Computed values

Task: estimate the HSE06 hybrid DFT result for BaPd2S4 (P21/m, No. 11) (+0.8% (001) biaxial strain).
Answer: calculated minimum direct band gap 2.067 eV

Task: estimate the HSE12 result for ScPO4 (P21/c).
Answer: calculated minimum direct band gap 5.679 eV

Q: What does CAM-B3LYP give for C31H19N3 (Cc, No. 9) (-1.5% (001) biaxial strain)?
A: The calculated minimum direct band gap is 6.012 eV.

Q: What does HSE12 give for RbCN (R3m) (on the lattice of KCN)?
A: The calculated minimum direct band gap is 7.831 eV.

Q: What does HSE06 hybrid DFT give for NaCu2PSe4 (I-42m)?
A: The calculated minimum direct band gap is 2.200 eV and the m_h* (harmonic average over directions) is 0.718 m0.

When In0.5Ga0.5N (alloy, wurtzite, P63mc) is measured, the band gap is 1.75 eV (film, 295 K, optical absorption).
Task: estimate the WC result for InGaN2 (R3m).
Answer: calculated minimum direct band gap 0.156 eV

Q: What does DFT (PBEsol) give for Mg2LuNbO6 (R3, No. 146)?
A: The calculated minimum direct band gap is 3.813 eV.

Q: What does HSE06+D3(BJ) give for C2As2F12N2Te4 (P21/c) (at 2 GPa)?
A: The calculated minimum direct band gap is 2.012 eV.